With r2SCAN+U ΔSCF, scaled to measurement, we obtain for LaAl(BO3)2 in R-3, rhombohedral an estimated lowest 4f→5d absorption energy of Ce³⁺ of 3.95 eV.
With PBEsol ΔSCF, scaled to measurement, we obtain for BaCaSiO4 in Pnma an estimated lowest 4f→5d absorption energy of Ce³⁺ of 3.26 eV.
With r2SCAN+U ΔSCF, scaled to measurement, we obtain for CsYH4 in P4/mbm, tetragonal (remark: in a strongly distorted host) an estimated lowest 4f→5d absorption energy of Ce³⁺ of 2.43 eV.
With r2SCAN+U ΔSCF, scaled to measurement, we obtain for Ni2In-type barium fluoride (remark: in a strongly distorted host) an estimated lowest 4f→5d absorption energy of Ce³⁺ of 4.82 eV.